Computed values

formula; space group; system; experiment; functional; remark; result
CrLa6Ge2S14; P1; -; -; r2SCAN; -; bulk modulus 63 GPa
lead(II) oxide; Pmn2_1; -; -; r²SCAN and r²SCAN+rVV10; signs depend on the cell's orientation; "Pockels coefficient (r33) -18.8 pm/V; Pockels coefficient (r13) -7.62 pm/V; Pockels coefficient (r51) -3.41 pm/V; Pockels coefficient (r23) -0.26 pm/V; Pockels coefficient (r42) -0.04 pm/V"
V2P3O12; P2_1/c; -; -; r²SCAN+U; -; magnetisation 0.057 T
SnInCa2N; P4/mmm; -; -; r2SCAN; -; "nearest neighbours (In–N) 2.34 Å; nearest neighbours (Ca–N) 2.41 Å; nearest neighbours (Ca–Sn) 3.36 Å"
Pd3MgSr2As4; P-4m2; -; -; r2SCAN; -; resistivity times mean free path along worst axis 59.1 ×10⁻¹⁶ Ω m²
CuGa3As2Te2; P-4m2; Si on Ga's site, site 1d at 0 0 0.5; -; DD-RSH-CAM; -; "transition level above valence band (+1/0) 1.15 eV; transition level below conduction band (+1/0) 0.00 eV"
Sn6SiO8; F-43m; at 5 GPa; -; PBEsol; -; lowest optical phonon at the zone centre (negative if imaginary) -69.33 cm⁻¹
BeMgSi2P4; I-4; -; -; r2SCAN; -; formation energy -0.44 eV per atom
AlCu3Ni3Pt; R3m; -; -; PBEsol; -; density of states within about 0.2 eV of the Fermi level 0.587 states/eV per atom
GaIBr; P1; -; -; r²SCAN+rVV10 shifted to the HSE06 gap; -; "refractive index at 589 nm (at 49° from b) 2.11; refractive index at 589 nm (at 45° from a) 2.24; refractive index at 589 nm (another way at 45° from a) 2.28"
TaMn2Pt3; P4/mmm; -; -; r2SCAN; -; "shear modulus 103 GPa; Young's modulus 264 GPa; Poisson ratio 0.28; density 15.9 g/cm³; hydrostatic bulk modulus 201 GPa; universal anisotropy index 0.50"
GaZn5; P4/mmm; -; -; r2SCAN; -; "width of hyperbolic range 0.00 eV; mean interband ε2 from 800 to 2500 nm 72"
BeSrI4(1 0 2) surface; P2_1/c; -; -; r²SCAN+rVV10; -; surface energy 0.21 J/m²
IrCu2; P-3m1; -; -; r2SCAN; -; "density of states within about 0.2 eV of the Fermi level 0.642 states/eV per atom; mean Fermi velocity 4.450 10⁵ m/s"
Mo4VSi3; I4/mcm; -; -; r2SCAN; -; "mean Bader charge (V) 0.79 e; mean Bader charge (Mo) 0.31 e; mean Bader charge (Si) -0.68 e"
Y13Gd3O24; C2; -; -; r2SCAN; -; volume 15.1 Å³ per atom
cubic barium zirconate; -; -; volume 14.73 Å³/atom (diffraction); LDA; -; volume 14.3 Å³ per atom
zinc silicate-III; -; electron transport; -; r²SCAN+SOC; -; "Seebeck coefficient at 600 K (doping 1e+18 per cm³) -458 μV/K; Seebeck coefficient at 600 K (doping 1e+19 per cm³) -264 μV/K; Seebeck coefficient at 600 K (doping 1e+20 per cm³) -100 μV/K"
BeZnS2; R3m; -; -; r2SCAN; -; "vibrational free energy (50 K) 55 meV/atom; vibrational free energy (100 K) 53 meV/atom; vibrational free energy (200 K) 43 meV/atom; vibrational free energy (298 K) 24 meV/atom; vibrational free energy (600 K) -73 meV/atom; vibrational free energy (1000 K) -257 meV/atom"
H6O12N4; P-1; -; -; derived from HSE06, and from the study of self-trapping (r²SCAN+rVV10, with the carrier's self-interaction removed), with any spin-orbit correction; -; calculated band gap, with any spin-orbit shift, less the depth of the self-trapped hole's level 1.59 eV
Rb3V2F7; I4/mmm; -; -; r²SCAN+U; -; "Neel temperature 55 K; mean field temperature 104 K; Curie Weiss temperature -104 K; magnon bandwidth 18 meV; fastest magnon speed 7.2 km/s"
YMg4Rh2; P42/mnm; -; -; r2SCAN; -; "states at the Fermi level per eV per atom of its element (Y 4d) 0.76; states at the Fermi level per eV per atom of its element (Rh 4d) 0.40"
IrYGe2(1 0 3) surface; Immm; YGe2 termination above 2 Ge; -; r2SCAN; -; work function 3.98 eV
Li3B7O12; P-1; electron transport; -; HSE06+SOC; -; "Seebeck coefficient at 300 K (doping 1e+18 per cm³) -454 μV/K; Seebeck coefficient at 300 K (doping 1e+19 per cm³) -260 μV/K; Seebeck coefficient at 300 K (doping 1e+20 per cm³) -96 μV/K; Seebeck coefficient at 300 K (doping 1e+21 per cm³) -22 μV/K"